## rhombohedral B$_6$Ta$_2$Zr in R$\bar{3}$m, no. 166
PET-OMAD-S (machine-learned potential) results
bulk modulus: 258 GPa

## antifluorite Mg2Ge in Fm-3m, at 4.5 GPa
PBEsol results
bulk modulus: 70 GPa
lab value: Mg2Ge (Fm-3m) at ambient pressure: bulk modulus 54.6 GPa (Voigt average from measured stiffnesses)

## tetragonal C$_3$HfTi$_2$ in I4/mmm, no. 139
PET-OMAD-S (machine-learned potential) results
bulk modulus: 242 GPa

## inverse Heusler Mn2NiGa in F-43m
r2SCAN results
bulk modulus: 121 GPa

## Lu3Zn2P3S2 in R3m, no spin
r²SCAN+rVV10 results
bulk modulus: 87 GPa

## cubic BaO$_6$SrTi$_2$ in Fm$\bar{3}$m, no. 225
r2SCAN results
bulk modulus: 185 GPa

## trigonal As$_2$O$_6$Sr in P$\bar{3}$1m, no. 162
PBEsol results
bulk modulus: 120 GPa

## monoclinic GeN$_8$Si$_4$Zr in C2/m, no. 12
GFN1-xTB (tight binding) results
bulk modulus: 218 GPa

## rocksalt SeY in Fm$\bar{3}$m, no. 225
PET-OMat-S (machine-learned potential) results
bulk modulus: 75 GPa
lab value: bulk modulus 82 GPa

## GaSb, under biaxial strain of +1.2% in the (001) plane
PBEsol results
bulk modulus: 49 GPa
lab value: unstrained GaSb (zincblende, F-43m): bulk modulus 57 GPa

## In2GaPAs2 in I-4m2
SevenNet-0 (machine-learned potential) results
bulk modulus: 52 GPa

## tetragonal BeRh$_4$Sc$_2$Ti in P4/mmm, no. 123, non-spin-polarized
r2SCAN results
bulk modulus: 173 GPa

## Th6InAl in Fm-3m
r2SCAN results
bulk modulus: 66 GPa

## tetragonal Mo$_4$Sb$_4$Ta in I4/m, no. 87
r2SCAN results
bulk modulus: 126 GPa

## orthorhombic BiIrS in Pca2$_1$, no. 29, non-spin-polarized
r²SCAN+rVV10 results
bulk modulus: 145 GPa

## Cu
PBEsol results
bulk modulus: 165 GPa
lab value: bulk modulus 140 GPa (cold-drawn)

## B20 MnSi in P2$_1$3, no. 198
PBE results
bulk modulus: 210 GPa
lab value: bulk modulus 164 GPa

## hexagonal AuGeSc in P6$_3$mc, no. 186
r2SCAN results
bulk modulus: 112 GPa

## AgBiOBr2 in P21/m
r²SCAN+rVV10 results
bulk modulus: 44 GPa

## orthorhombic AlPt in Pnma, no. 62
PBEsol results
bulk modulus: 162 GPa

## ZrWC in P3m1
r2SCAN results
bulk modulus: 232 GPa

## orthorhombic AlB$_3$V in Cmcm, no. 63
r2SCAN results
bulk modulus: 237 GPa

## orthorhombic Cl$_2$PtS$_2$Tl$_4$ in Pbam, no. 55
r2SCAN results
bulk modulus: 35 GPa

## hexagonal AuCdLu in P$\bar{6}$2m, no. 189
r2SCAN results
bulk modulus: 93 GPa

## tetragonal AgTe$_2$Tl in I$\bar{4}$2d, no. 122
r²SCAN+rVV10 results
bulk modulus: 41 GPa

## sinoite (N$_2$OSi$_2$), at 12 gigapascals
PET-OMAD-S (machine-learned potential) results
bulk modulus: 113 GPa

## monoclinic NbO$_4$Y in P2$_1$, no. 4
MACE-MPA-0 (machine-learned potential) results
bulk modulus: 129 GPa

## tetragonal ordered W$_{0.75}$Mo$_{0.25}$ in P4/mmm, no. 123
EAM (force field) results
bulk modulus: 294 GPa

## orthorhombic O$_4$TiW in Cmmm, no. 65
PET-MAD-S 1.6 (machine-learned potential) results
bulk modulus: 241 GPa

## K4ICl3 in Pm-3m
r²SCAN+D4 results
bulk modulus: 17 GPa

## tetragonal CaP$_2$Ru$_2$ in I4/mmm, no. 139
PBEsol results
bulk modulus: 126 GPa

## tetragonal ordered Sn$_{0.25}$Si$_{0.75}$ in P$\bar{4}$m2, no. 115, under biaxial strain of +1.5% in the (001) plane
PBEsol results
bulk modulus: 70 GPa